| Compound | Symmetry | Case | Theory | Remark | Formation energy [eV per atom] | measured |
|---|---|---|---|---|---|---|
| In3Al2As3Sb2 | Imm2 | - | AM05 | doubtful: it includes the strain energy of another functional's geometry | -0.17 | - |
| orthorhombic Cs5NbS4Br2 | No. 38 | - | r2SCAN+rVV10 | - | -1.62 | - |
| hauerite (MnS2) | Pa-3 | - | DFT (LDA) | - | -0.63 | formation enthalpy -210 kJ/mol, or -0.72 eV/atom (298 K, thermochemical tables) |
| monoclinic Cs3CuSiTe4 | No. 8 | - | DFT-r2SCAN | - | -0.81 | - |
| ZnSi(As0.625P0.375)2 | No. 122 | substitutionally disordered alloy | DFT-r2SCAN | - | -0.32 | - |
| monoclinic Co2Ag2CuRh | No. 12 | - | DFT-PBEsol | - | 0.30 | - |
| ScMg2Pd2 | C2/m | - | DFT-r2SCAN | - | -0.62 | - |
| hexagonal La10Ge3Bi3 | No. 189 | - | DFT-r2SCAN | - | -0.88 | - |
| orthorhombic Y2SiB3 | No. 69 | - | DFT-r2SCAN | - | -0.69 | - |
| ZnGeN2 | I-42d | - | PET-OMat-S+D3(BJ) (machine-learned potential) | - | -0.33 | - |
| tetragonal MgMnPd14 | No. 123 | - | DFT-r2SCAN | - | -0.22 | - |
| Ti3CrC2As2 | P3m1 | - | DFT-r2SCAN | - | -0.79 | - |